DFT-r2SCAN run on tetragonal LiAg4Cl5 [I4/m] finished: mass per unit volume = 4.955 g/cm3, mean nearest-neighbor separation = 2.663 Å, unit-cell parameter a = 8.679 Å, cell parameter along the c axis = 5.479 Å, average first-shell bond length around the Cl site = 2.682 Å
DFT-HSE06 run on rhombohedral HfHSeBr [R3m] finished: theoretical band gap = 2.7 eV
DFT-r2SCAN run on δ-tungsten carbide finished: bulk modulus = 404 GPa [lab value: bulk modulus = 384 GPa (WC type)]
DFT-r2SCAN run on Ni8Zn36Ga5 [P-43m] finished: Ni 3d PDOS per atom integrated over occupied states = 9.1, normalized first moment of the occupied Ni 3d projected density of states about EF = -2.27 eV, Zn 3d PDOS per atom integrated over occupied states = 10, normalized first moment of the occupied Zn 3d projected density of states about EF = -7.97 eV, Ga 4s PDOS per atom integrated over occupied states = 1.4, normalized first moment of the occupied Ga 4s projected density of states about EF = -7.24 eV
MACE-MPA-0 (machine-learned potential) run on SrSn2S3 [C2/m] finished: average volume per atom = 26 Å³ per atom
r2SCAN shifted to the HSE06 gap+SOC run on monoclinic Li2CaCeTe4 [P2/m] finished: theoretical E_onset − Eg = 0.55 eV, photon energy hν at the 10 per micron onset of direct absorption = 1.80 eV, optical absorption coefficient for vertical transitions at a wavelength of 589 nm = 25 per μm, theoretical maximum power conversion efficiency of a 0.5 μm thick solar cell from direct absorption = 17.7 %
r2SCAN shifted to the HSE06 gap run on monoclinic Rb3H3P2O8 [C2/m] finished: long-wavelength refractive index = 1.54, ε∞ = 2.37, 589 nm refractive index = 1.55, birefringence Δn at long wavelengths = 0.053, Δn at 589 nm = 0.054, reciprocal dispersive power = 84
r2SCAN+rVV10 run on a-SiSrON (35.8 at.% Si, 6.8 at.% Sr, 15.5 at.% O and 41.9 at.% N) (remark: a learned potential made the glass) finished: phonon heat capacity Cv(100 K) in the harmonic approximation = 0.195 J/g·K, phonon heat capacity Cv(150 K) in the harmonic approximation = 0.321 J/g·K, phonon heat capacity Cv(200 K) in the harmonic approximation = 0.433 J/g·K, phonon heat capacity Cv(250 K) in the harmonic approximation = 0.530 J/g·K, phonon heat capacity Cv(300 K) in the harmonic approximation = 0.611 J/g·K, phonon heat capacity Cv(400 K) in the harmonic approximation = 0.732 J/g·K
WC run on orthorhombic VCrB [Ima2] finished: density of states within about 0.4 eV of the Fermi energy = 0.666 states/eV per atom
r2SCAN+SOC run on tetragonal Ni12PtGe3 [P4/mmm] finished: orbital magnetic moment of platinum with spins along c = 0.127 Bohr magnetons, mL(Pt) with spins along the a direction = 0.166 Bohr magnetons
DFT-r2SCAN run on KCu7CdO2(SeO3)2Cl9 [C2/m] finished: convex hull distance ΔE_hull = 11 meV atom⁻¹, E_coh = 3.40 eV per atom, mass per unit volume = 3.83 g/cm3
DFT-r2SCAN run on tetragonal HfTiIn2 [P4/mmm] finished: lightness in the CIE L*a*b* color space = 74, CIELAB a* (+ red, − green) = 1, CIELAB b* = 1, metric chroma C*ab = 1
DFT-r2SCAN run on hexagonal YAgZn [P6_3/mmc] (remark: metallic, and in good metals electrons carry most of the heat) finished: Pugh's ductility index (B/G) = 3.39, longitudinal wave velocity = 3.76 km s⁻¹, transverse wave speed cT = 1.73 km s⁻¹, mean acoustic wave velocity = 1.95 km s⁻¹, T_Debye = 210 K, minimal lattice thermal conductivity (k_min) = 0.53 W/m-K
DFT-HSE06 run on orthorhombic CsBi2F7 [Cmmm], +1.5% uniaxial deformation along [001], cell otherwise fixed finished: theoretical Eg^dir = 4.811 eV, strain energy = 1.943 meV atom⁻¹, uniaxial stress (tension positive) = 2.054 GPa
r2SCAN+rVV10 shifted to the HSE06 gap run on hexagonal KZnP [P-6m2] finished: theoretical E_onset − Eg = 0.14 eV, photon energy hν at the 10 per micron onset of direct absorption = 2.81 eV, optical absorption coefficient for vertical transitions at a wavelength of 589 nm = 2.9 per μm, theoretical maximum power conversion efficiency of a 0.5 μm thick solar cell from direct absorption = 23.7 %
r2SCAN+U shifted to the HSE06 gap run on orthorhombic manganese uranate [Imma] finished: theoretical E_onset − Eg = 0.19 eV, photon energy hν at the 10 per micron onset of direct absorption = 2.34 eV, optical absorption coefficient for vertical transitions at a wavelength of 589 nm = 0.079 per μm, theoretical maximum power conversion efficiency of a 0.5 μm thick solar cell from direct absorption = 17.7 %
r2SCAN+rVV10 run on CsPb3Br7 [C2/m] finished: elastic stiffness constant C11 = 29.7 GPa, elastic stiffness constant C12 = 17.3 GPa, elastic stiffness constant C13 = 18.0 GPa, elastic stiffness constant C22 = 63.9 GPa, elastic stiffness constant C23 = 19.8 GPa, elastic stiffness constant C33 = 34.8 GPa
DFT-r2SCAN run on trigonal SrBi2O6 [P-31m] finished: coefficient of thermal expansion (CTE) in the a direction at room temperature = 5.0 ppm/K, αb (300 K) = 5.0 ppm/K, linear thermal expansion coefficient along the c axis at room temperature = 11.3 ppm/K
DFT (LDA) run on rhombohedral MgZrP2 [R-3m] finished: lowest optical-branch frequency at the BZ center (negative for an imaginary mode) = 150.2 1/cm
PET-OMat-S (machine-learned potential) run on orthorhombic Na3Ba2SrAsSb2 [Amm2] finished: average volume per atom = 33 Å³ per atom
DFT-r2SCAN run on cubic potassium hexahydridoplatinate [Fm-3m] finished: avg. Bader charge (K) = 0.84 e, avg. Bader charge (Pt) = 0.08 e, avg. Bader charge (H) = -0.29 e
DFT-HSE06 run on GaAlB2As4 [Amm2], Hg substituting for Ga, 1 in 4 finished: theoretical widest gap in the density of states around EF = 0.594 eV, theoretical highest occupied to lowest unoccupied eigenvalue gap = 0.000 eV
DFT-r2SCAN run on MnSn [P63/mmc] finished: bulk modulus = 66 GPa
r2SCAN+D3(BJ) run on C14H14B2N2O12Pt [P-1], at 1.5 GPa finished: average volume per atom = 9 Å³ per atom [lab value: C14H14B2N2O12Pt (P-1) at ambient pressure: volume = 10.03 Å³/atom (173 K, diffraction)]
r2SCAN+SOC run on monoclinic digallium pentatelluride [C2/m] finished: r²SCAN energy gap with spin-orbit interaction = 0.53 eV [lab value: Ga2Te5 (I4/m): smallest direct gap = 1.36 eV (film, optical absorption corrected for scattering)]
DFT-r2SCAN run on rhombohedral Na4In3AlSe8 [R-3m] finished: convex hull distance ΔE_hull = 26 meV atom⁻¹, E_coh = 3.25 eV per atom, mass per unit volume = 4.87 g/cm3
r2SCAN+U and HSE06 run on monoclinic TiV2O6 [Cm] finished: elastic stiffness constant C44 = 80.3 GPa, elastic stiffness constant C55 = 95.7 GPa, elastic stiffness constant C66 = 52.5 GPa, elastic stiffness constant C15 = -31.7 GPa, elastic stiffness constant C25 = -36.9 GPa, elastic stiffness constant C35 = -53.4 GPa
DFT-PBEsol run on AlCr2N3 [P-3m1], compare: mixture finished: volume calculated with the PBEsol functional = 8.39 Å³ per atom, E_form at the PBEsol level = -0.833 eV per atom, maximum atomic moment m_max at the PBEsol level = 1.95 Bohr magnetons
DFT-r2SCAN run on tetragonal Pr3Si6N11 [P4bm] finished: rms atomic displacement of praseodymium per Cartesian direction at 0 K = 0.031 Å, rms atomic displacement of silicon per Cartesian direction at 0 K = 0.038 Å, rms atomic displacement of nitrogen per Cartesian direction at 0 K = 0.052 Å
DFT (LDA) run on monoclinic InAsS [P2_1/m] finished: bulk modulus = 67 GPa
DFT-r2SCAN run on tetragonal ErCu2Si2 [I4/mmm], (001) surface, Si-terminated, with 2 Cu beneath finished: E_vac − EF = 4.8 eV
r2SCAN+rVV10 run on monoclinic bismuth diselenide [C2/m] finished: Pugh's ductility index (B/G) = 4.27, longitudinal wave velocity = 2.95 km s⁻¹, transverse wave speed cT = 1.25 km s⁻¹, mean acoustic wave velocity = 1.41 km s⁻¹, T_Debye = 137 K, minimal lattice thermal conductivity (k_min) = 0.32 W/m-K